InBr3 (space group No. 12) by HSE06+D3 -> volume 30.2 Å³ per atom; vs observed: volume 30.33 Å³/atom (diffraction)
SrRhCoP2 (space group I-4m2) by DFT-LDA -> volume 16.5 Å³ per atom
K2AgNbS4 (space group No. 70) by r2SCAN meta-GGA -> volume 28.0 Å³ per atom; vs observed: volume 27.62 Å³/atom (diffraction)
Zn(BH4)2 (space group No. 98) by r2SCAN meta-GGA -> volume 13.1 Å³ per atom
YScF6 (space group No. 26) by r2SCAN meta-GGA -> volume 11.4 Å³ per atom
LaHgGa2Al4 (space group No. 123) by vdW-DF-C09 -> volume 20.4 Å³ per atom
Na2TeSOF4 (space group No. 8) by r2SCAN meta-GGA -> volume 16.9 Å³ per atom
MgRh3Ge7 (space group No. 167) by r2SCAN meta-GGA -> volume 16.5 Å³ per atom
CsHgInF6 (space group No. 149) by DFT (PBEsol) -> volume 21.2 Å³ per atom
Hf2MoZn (space group P4/mmm) by r2SCAN meta-GGA -> volume 18.2 Å³ per atom
Tl2AuI3Br2 (space group No. 2) by r2SCAN meta-GGA -> volume 37.7 Å³ per atom
PdCo3SiGe3 (space group No. 8), -0.8% (100) biaxial strain by r²SCAN+rVV10 -> volume 13.2 Å³ per atom
Cs2Ag2NpTe4 (space group C2/m) by r²SCAN+rVV10 -> volume 35.0 Å³ per atom
Ti2InN (space group No. 194) by MS-PBEl -> volume 14.4 Å³ per atom
Ni2InNbO6 (space group R3) by r²SCAN+U -> volume 11.1 Å³ per atom
TaMoO4 (space group No. 13) by r2SCAN meta-GGA -> volume 11.7 Å³ per atom